CoMgTeO6 [P312, No. 149] by r²SCAN+SOC => Co orbital magnetic moment (spin quantization axis along [0 −0.06 1]) 0.010 μB, Co orbital magnetic moment (spin quantization axis along [0 1 0.08]) 0.050 μB
In4SeS5 [Pmmn] by r²SCAN+SOC => r2SCAN band gap with spin-orbit coupling 0.82 eV
In [I4/mmm, No. 139], +3% isotropic strain within the (100) plane by r²SCAN+SOC => volume per atom 27 Å³ per atom; vs experiment: unstrained In (I4/mmm): volume 26.14 Å³/atom (diffraction)
SnScCo2O6 [R3, No. 146] by r²SCAN+U and HSE06 (remark: signs depend on the cell's orientation) => piezoelectric modulus d11 0.1 pC/N, piezoelectric modulus d14 -0.8 pC/N, piezoelectric modulus d15 1.0 pC/N, piezoelectric modulus d22 1.9 pC/N, piezoelectric modulus d31 0.2 pC/N, piezoelectric modulus d33 -4.3 pC/N
diamond (C), +3% isotropic strain within the (110) plane by GGA-PBEsol (remark: without LO-TO splitting) => maximum zone-center phonon frequency (no LO-TO splitting) 1282 cm-1; vs experiment: unstrained C (diamond, Fd-3m): highest zone-centre phonon 1332 cm⁻¹ (single crystal, Raman)
AlGa3N4 [P-43m, No. 215], aluminum monovacancy by HSE => triple acceptor level (2-/3-) above Ev 2.73 eV, triple acceptor level (2-/3-) below Ec 0.90 eV
Gd2Ba2O5 [P4mm, No. 99] by r²SCAN+rVV10 => volume per atom 19 Å³ per atom
Ga4InPSb4 [I-4, No. 82], keeping the InAl4PSb4 lattice by HSE => nearest-neighbor distance averaged over all atoms 2.552 Å, average distance from the Ga site to its 4 nearest neighbors 2.604 Å
V5TiC6 [C2/m, No. 12] by linear response in r²SCAN => EPC constant λ 0.86
In3Pt2Sc2Y [Amm2, No. 38] by r²SCAN => elastic stiffness C11 118 GPa, elastic stiffness C12 68.5 GPa, elastic stiffness C13 75.9 GPa, elastic stiffness C22 157 GPa, elastic stiffness C23 81.8 GPa, elastic stiffness C33 151 GPa
Ti4SiAsN2 [P-6m2, No. 187] by r²SCAN => average volume of titanium atoms by Bader partitioning 9.1 Å^3, average volume of silicon atoms by Bader partitioning 20.9 Å^3, average volume of arsenic atoms by Bader partitioning 20.0 Å^3, average volume of nitrogen atoms by Bader partitioning 11.7 Å^3
Rh7Nb3 [C2/m, No. 12], (510) surface by r²SCAN => surface energy σ 2.3 J m⁻²
PuLi2O4 [Pnma, No. 62] by r²SCAN => formation energy per atom -2.5 eV atom⁻¹
LaCaLiH6 [P3, No. 143] by r²SCAN => volume per atom 11 Å³ per atom
AlZn2O2N [Cmc21, No. 36] by r²SCAN => largest thickness-shear coupling k² 6.7 %, highest transverse thin-film piezoelectric coefficient e31,f 1.05 C/m², maximum harvesting FOM (e31,f)²/(ε_0ε_r) 12.0 GPa
Al2V3Nb3 [I4mm, No. 107] by DFT-LDA => D(E) averaged from about 0.4 eV below to about 0.4 eV above EF 0.785 states/eV per atom, V3Al–Nb3Al mixing energy (P4/mmm endmembers as reference) 58.21 meV/atom
Ba4SrAu5 [P4/mmm] by r²SCAN => optical reflectivity R at 450 nm 20 %, optical reflectivity R at 550 nm 37 %, optical reflectivity R at 633 nm 45 %, optical reflectivity R at 650 nm 47 %
α-quartz SiO2, carbon diffusing interstitially, net charge 0 by r²SCAN (remark: The r2SCAN search in 72 sites also met a path whose top is at only about 2.5 eV; The lowest form's or the saddle's largest moves, in the smaller cell and then in HSE06, add up to over 0.8 Å, so HSE06's value is less sure; this method missed its lab check) => three-dimensional diffusion barrier 3.36 eV
PdMg5 [P4/mmm, No. 123] by r²SCAN => Re εr at 633 nm wavelength -28, imaginary dielectric function ε2(633 nm) 13
Cu3PSe4 [Pmn21, No. 31], silicon interstitial by the study of a defect (r²SCAN, against HSE06's band edges) => defect formation energy at mid-gap under the most favorable growth conditions 2.84 eV, interstitial E_f at EF = Eg/2 (elemental chemical potential) 1.50 eV
In4CuRh3 [I4/mmm, No. 139] by r²SCAN => small-sphere absorption in water over the 400–700 nm range 20 μm²/μm³, small-sphere absorption in water over the 700–1350 nm range 7.3 μm²/μm³
a-Ag10Ge17S73 by r²SCAN+rVV10 (remark: a learned potential made the glass) => harmonic cV at 100 K 0.289 kJ/(kg K), harmonic cV at 150 K 0.371 kJ/(kg K), harmonic cV at 200 K 0.423 kJ/(kg K), harmonic cV at 250 K 0.456 kJ/(kg K), harmonic cV at room temperature 0.477 kJ/(kg K), harmonic cV at 400 K 0.500 kJ/(kg K)
Fe4LaCa3O12 [Pm, No. 6] by r²SCAN+U => ρ_calc 5.04 g/cm3
Ga7Ti [Fm-3m, No. 225], +1% isotropic strain within the (001) plane by GGA-PBEsol => D(E) averaged from about 0.2 eV below to about 0.2 eV above EF 0.537 states/eV per atom, strain energy per atom 1.296 meV/atom, mean in-plane stress σ∥ (positive = tensile) 1.181 GPa